Simulation summary

crystal & symmetry & system & functional & remark & result & experimental value \\
\hline
ScAlCO & P63mc & C vacancy & r2SCAN with HSE06 band edges & further charges may be stable & no-phonon line energy for hole trapping by the defect in charge state +1 1.60 eV; structural relaxation energy after a defect of charge +1 captures a hole 0.39 eV; average phonon energy for hole capture in charge state +1 70 meV; S (Huang–Rhys, lower bound) for h⁺ capture at q = +1 5.6; classical nonradiative hole-trapping barrier (defect charge +1 before capture) 0.93 eV; emission maximum assuming radiative hole capture by a center of charge +1 1.21 eV & - \\
Al$_3$InAg$_4$Ca$_2$ & P-4m2, #115 & - & r2SCAN meta-GGA & - & mean atomic volume 21.5 Å³ per atom & - \\
In4GaP3As2 & R3m & +3% uniaxial strain along [11-20], other dimensions held & HSE06 hybrid DFT & - & calculated band gap 0.51 eV & - \\
Bi$_4$PbIn$_4$ & I4/m, #87 & - & r2SCAN+rVV10 & - & mean atomic volume 29.2 Å³ per atom & - \\
Sc$_8$C$_3$OS$_4$ & R-3m, #166 & - & GGA-PBEsol & - & bulk modulus 136 GPa & - \\
BaSrMgIn & F-43m & - & r2SCAN meta-GGA & - & bulk modulus 23 GPa & - \\
BiGa2S4 & P4/nnc & - & r2SCAN meta-GGA & - & formation energy per atom -0.71 eV/atom & - \\
C$_{20}$H$_{28}$I$_2$O$_4$ & P2$_1$/c, #14 & - & r2SCAN+D3(BJ) & - & lowest zone-center optical phonon frequency (negative if imaginary) 18.96 cm⁻¹ & - \\
1T-titanium(IV) telluride & - & - & HSE06 hybrid DFT & - & magnetization M 0.00 μ_B/atom & - \\
Hf4AuZn3 & Pmm2 & Zr substituting for Hf (next to 2 Au, 6 Hf and 5 Zn), 1 in 16 & GGA-PBEsol & - & ΔE$_{sub}$ -0.11 eV & - \\
bismuthinite (Bi2S3) & Pnma & - & PET-OMAD-S+D3(BJ) (machine-learned potential) & - & mean atomic volume 22.9 Å³ per atom & volume = 25.35 Å³/atom (diffraction) \\
W$_5$As$_4$ & I4/m, #87 & - & r2SCAN meta-GGA & - & L* 76; a* coordinate in CIELAB color space 3; CIELAB b* (+ yellow, − blue) 6; C*$_{ab}$ 7 & - \\
Fe$_4$TaSc & F-43m, #216 & - & r2SCAN meta-GGA & - & formation energy per atom -0.12 eV/atom & - \\
ethanedinitrile (C$_2$N$_2$) & Pbca, #61 & - & r2SCAN meta-GGA & - & magnetization M 0.00 μ_B/atom & - \\
CrNbHf & Imma, #74 & - & r2SCAN + spin-orbit coupling & - & orbital moment per Cr atom (M ∥ a) -0.064 μB; orbital moment per Cr atom (M ∥ c) -0.047 μB & - \\
CsKTiF6 & P312 & - & GGA-PBEsol & without LO-TO splitting & maximum zone-center phonon frequency (no LO-TO splitting) 578 cm⁻¹ & - \\
calcium scandium oxide (CaSc$_2$O$_4$) & Pnma, #62 & - & r2SCAN meta-GGA & - & density 3.92 g cm⁻³; energy above the lowest-energy combination of other phases -17 meV/atom; atomization energy per atom 6.76 eV/atom & density = 3.89 g/cm³ \\
2H-niobium(IV) selenide & P6$_3$/mmc, #194 & +4.5% shear, axes [1-100] and [0001] & DFT-LDA & - & electronic DOS in a window of about ±0.2 eV centered on the Fermi energy 0.929 states/eV per atom; strain energy per atom 0.360 meV/atom; shearing stress (τ) 0.076 GPa & - \\
Ni$_3$NaK$_4$F$_{12}$ & Im-3m, #229 & - & r2SCAN+U & - & Ni 3d PDOS at E$_F$ (states/eV/Ni atom) 0.64; F 2p PDOS at E$_F$ (states/eV/F atom) 0.21 & - \\
IrLa$_6$Te$_2$ & P31m, #157 & P substitutional on Te (P$_\text{Te}$), 1-in-6 replacement & optPBE-vdW & doubtful: it includes the strain energy of another functional's geometry & ΔE$_{sub}$ 0.40 eV & - \\
SnHg$_2$Cs$_3$Br$_9$ & P-3m1, #164 & - & r2SCAN+rVV10 & - & avg. Bader charge (Cs) 0.87 e; avg. Bader charge (Hg) 0.69 e; avg. Bader charge (Sn) 1.27 e; avg. Bader charge (Br) -0.59 e & - \\
Ir$_2$Fe$_3$Y$_2$B$_4$ & Fmmm, #69 & - & r2SCAN meta-GGA & - & electronic density of states N(E$_F$) with SO coupling 0.49 per eV per atom; cohesive energy E$_c$ including the spin-orbit interaction 5.90 eV/atom & - \\
Sc$_4$C$_3$ & I-43d, #220 & - & r2SCAN meta-GGA & - & shear modulus of elasticity 70.3 GPa; tensile modulus 176 GPa; negative ratio of transverse to axial strain 0.25; density 3.84 g cm⁻³; hydrostatic bulk modulus 118 GPa; A$_U$ 0.04 & bulk modulus = 157 GPa \\
CaAgNa$_2$F$_6$ & P1, #1 & - & HSE06 hybrid DFT & - & max abs(m) in Ag atomic spheres 0.64 μB & - \\
In(NO$_3$)$_3$·5H$_2$O & C2/c, #15 & - & r2SCAN+rVV10 & - & effective mass of electrons at an angle of 16° to the normal of the (100) plane 9.3 m_e; electron effective mass along b 21 m_e; effective mass m$_n$* for electrons 16° away from the c axis 47 m_e & - \\
Sn$_2$Pt & Pnnm, #58 & - & r2SCAN meta-GGA & - & L* 73; a* coordinate in CIELAB color space 3; CIELAB b* (+ yellow, − blue) -9; C*$_{ab}$ 9 & - \\
Y7RhBr12 & R-3 & - & r2SCAN+rVV10 & - & bulk modulus 20 GPa & - \\
RhAcBa$_2$O$_6$ & C2/m, #12 & - & HSE06 hybrid DFT & - & calculated band gap 0.97 eV & - \\
β-trisilicon tetranitride & P6$_3$/m, #176 & complex of a Mg substitutional on Si and a C substitutional on Si (Mg$_\text{Si}$–C$_\text{Si}$) & HSE06 hybrid DFT & the host may rearrange around C_Si–Mg_Si(+1) & binding energy (positive means attraction) for C$_\text{Si}^{•}$ + Mg$_\text{Si}^{×}$ ⇌ (C$_\text{Si}$–Mg$_\text{Si}$)$^{•}$ 2.88 eV & - \\
SnLa$_2$SrN$_4$ & Cmcm, #63 & - & r2SCAN shifted to the HSE06 gap & - & refractive index along the a axis at 589 nm 2.92; b-axis refractive index at 589 nm 2.85; refractive index along the c axis at 589 nm 2.79 & - \\
Cs3Pr2SmTe6 & C2/m & - & r2SCAN+rVV10 & - & formation energy per atom -1.69 eV/atom & - \\
R-3c ferric oxide (10-11) on P2/c indium tantalate (010) & - & - & r2SCAN+rVV10 & - & separation work 1.44 J m-2; minimum distance across the interface d$_{min}$ 2.03 Å; interface dipole 0.51 eV & - \\